Calculated properties

Ca2Mg3Ni2 (space group No. 12) by r²SCAN -> energy above hull 55 meV/atom, cohesive energy 2.74 eV/atom, states at Fermi level 0.57 per eV per atom, unenhanced Sommerfeld coefficient 9.38 mJ/(mol K²), density 2.99 g/cm³
Ba2PdSi (space group No. 11) by r²SCAN, harmonic -> ratio of the lowest phonon gap's upper edge to its lower (1 if there is no gap) by r2SCAN 1.61, zero-point energy by r2SCAN 20.3 meV per atom, vibrational entropy at 298 K by r2SCAN 186.4 J/(mol K)
Mg4InSn3 (space group Pmmm) by r²SCAN -> energy above hull 100 meV/atom, cohesive energy 2.47 eV/atom, states at Fermi level 0.37 per eV per atom, unenhanced Sommerfeld coefficient 7.04 mJ/(mol K²), density 5.07 g/cm³, formation energy with spin-orbit coupling -0.095 eV/atom
Sr3Si2B6O16 (space group No. 2) by r²SCAN -> vibrational entropy (50 K) 22 J/(mol K), vibrational entropy (100 K) 86 J/(mol K), vibrational entropy (200 K) 230 J/(mol K), vibrational entropy (298 K) 362 J/(mol K), vibrational entropy (600 K) 697 J/(mol K), vibrational entropy (1000 K) 999 J/(mol K)
BaAg2GaSn (space group No. 44) by r²SCAN -> energy above hull 34 meV/atom, cohesive energy 3.15 eV/atom, states at Fermi level 0.33 per eV per atom, unenhanced Sommerfeld coefficient 3.95 mJ/(mol K²), density 7.15 g/cm³, formation energy with spin-orbit coupling -0.379 eV/atom
Ba2CaMnO6 (space group C2/c) by r²SCAN+U -> energy above hull 124 meV/atom, states at Fermi level 0.33 per eV per atom, unenhanced Sommerfeld coefficient 7.7 mJ/(mol K²), density 5.39 g/cm³
Ba2PdCmO6 (space group No. 225) by r²SCAN -> energy above hull 9 meV/atom, cohesive energy 5.25 eV/atom, states at Fermi level 0.27 per eV per atom, unenhanced Sommerfeld coefficient 0.77 ×10⁻⁴ k_B/K per atom, density 8.17 g/cm³, net moment 6 μB per formula unit
Rh3CuAl2 (space group No. 123) by r²SCAN -> energy above hull 29 meV/atom, cohesive energy 5.35 eV/atom, states at Fermi level 0.43 per eV per atom, unenhanced Sommerfeld coefficient 6.12 mJ/(mol K²), density 9.05 g/cm³
Sr2GaAl (space group P21/m) by r²SCAN -> energy above hull 34 meV/atom, cohesive energy 2.86 eV/atom, states at Fermi level 0.78 per eV per atom, unenhanced Sommerfeld coefficient 7.32 mJ/(mol K²), density 3.47 g/cm³
HfTiCN (space group No. 187) by PBEsol+DMFT -> electronic heat capacity coefficient γ 3.292 mJ/(mol K²)
Ba4Rh2Ag5 (space group No. 10) by r²SCAN -> energy above hull 96 meV/atom, cohesive energy 3.20 eV/atom, states at Fermi level 0.55 per eV per atom, unenhanced Sommerfeld coefficient 14.3 mJ/(mol K²), density 7.00 g/cm³
Ti4Ta2Mo (space group No. 2) by r²SCAN -> energy above hull 76 meV/atom, cohesive energy 5.75 eV/atom, states at Fermi level 1.25 per eV per atom, unenhanced Sommerfeld coefficient 20.65 mJ/(mol K²), density 8.99 g/cm³, formation energy with spin-orbit coupling 0.005 eV/atom
Mn2Fe2NiIrGa2 (space group No. 115) by r²SCAN -> energy above hull 92 meV/atom, cohesive energy 4.39 eV/atom, states at Fermi level 0.62 per eV per atom, unenhanced Sommerfeld coefficient 11.76 mJ/(mol K²), density 10.05 g/cm³, formation energy with spin-orbit coupling -0.229 eV/atom
Zr0.5Cu0.5 glass by r²SCAN (remark: a learned potential made the glass) -> vibrational entropy at 300 K 4.47 k_B per atom, zero-point energy 26.8 meV/atom
Ca4Ir6O19 (space group I23) by r²SCAN -> energy above hull 36 meV/atom, cohesive energy 5.15 eV/atom, states at Fermi level 0.19 per eV per atom, unenhanced Sommerfeld coefficient 13.1 mJ/(mol K²), density 7.19 g/cm³, formation energy with spin-orbit coupling -1.548 eV/atom
HfTiO4 (hafnium titanate) (space group No. 2) by r²SCAN -> density at 300 K 7.34 g/cm³, static bulk modulus 170 GPa, bulk modulus at 0 K 166 GPa, bulk modulus at 300 K 165 GPa, heat capacity at constant pressure at 300 K 111.6 J/(mol K), specific heat at 300 K 0.385 J/(g K) [experiment: HfTiO4 (Pbcn): density = 7.21 g/cm³; HfTiO4 (columbite-type (alpha-PbO2), disordered cations, Pbcn): bulk modulus = 147 GPa (ceramic, 300 K, high-pressure x-ray diffraction)]